At the r2SCAN+rVV10 level, BeTmCsSe3 [P2_1/m] shows a formation energy of -1.64 eV atom⁻¹.
According to r2SCAN, PdNi2Ti3Ge3 [Amm2] has a formation energy of -0.68 eV atom⁻¹.
According to r2SCAN, PuRhBi [Pnma] has a formation energy of -0.64 eV atom⁻¹.
According to r2SCAN, Ti4Ta2C3As3 [C2/c] has a formation energy of -0.95 eV atom⁻¹.
According to r2SCAN, Rh6MoTa [P-6m2] has a formation energy of -0.45 eV atom⁻¹.
According to r2SCAN, CoZrSi2 [Immm] has a formation energy of -0.71 eV atom⁻¹.
At the r2SCAN level, Cu6Pd12Ta [R-3] shows a formation energy of -0.18 eV atom⁻¹.
At the r2SCAN level, Zr3Ag [P-6m2] shows a formation energy of 0.08 eV atom⁻¹.
According to r2SCAN+rVV10, MgBr2·6H2O [C2/m] has a formation energy of -1.21 eV atom⁻¹. Measurements on it find a formation enthalpy of -2407 kJ/mol for MgBr2(H2O)6, or -1.188 eV/atom (monoclinic, 298.15 K).
At the r2SCAN+rVV10 level, La4Te3S [R-3m] shows a formation energy of -1.98 eV atom⁻¹.
At the r2SCAN level, Ni2BaS4 [P2_1/m] shows a formation energy of -0.99 eV atom⁻¹.
At the r2SCAN level, Ir2Ni [I4/mmm] shows a formation energy of 0.04 eV atom⁻¹.
According to r2SCAN, PaPd2K2S4 [C2/m] has a formation energy of -1.32 eV atom⁻¹.
At the r2SCAN+U level, Al7Fe9O24 [P1] shows a formation energy of -2.41 eV atom⁻¹.
At the r2SCAN level, InAsS4 [I-4] shows a formation energy of -0.33 eV atom⁻¹.
According to r2SCAN+rVV10, CdDyCsTe3 [Cmcm] has a formation energy of -1.30 eV atom⁻¹.
According to r2SCAN+SOC, TiPd3 [I4/mmm] has a formation energy of -0.63 eV atom⁻¹. In experiments on TiPd3 (P63/mmc), the formation enthalpy is -260 kJ/mol.
At the r2SCAN level, Ag3Na2FrSb2 [R-3m] (remark: doubtful: it relaxed to a cell whose proportions differ from the given one's by over 8%) shows a formation energy of -0.37 eV atom⁻¹.
According to SevenNet-l3i5 (machine-learned potential), BaHgO2 [R-3m] has a formation energy of -1.63 eV atom⁻¹.
At the RPA level, aluminum arsenide (AlAs) (geometry: r2SCAN) (remark: from grey As) shows a formation energy of -0.67 eV atom⁻¹. In the lab, it shows a formation enthalpy of -120 kJ/mol (298 K, thermochemical tables).
At the r2SCAN+U level, NdCeO2Cl2 [P4mm] shows a formation energy of -3.47 eV atom⁻¹.
According to r2SCAN, dicobalt germanide (Co2Ge) [Pnma] has a formation energy of 0.01 eV atom⁻¹.
At the r2SCAN level, orpiment (arsenic(III) sulfide) shows a formation energy of -0.17 eV atom⁻¹. In the lab, it shows a formation enthalpy of -96.2 kJ/mol (orpiment, 298.15 K).
At the r2SCAN+rVV10 level, TmHIBr [R3m] shows a formation energy of -1.54 eV atom⁻¹.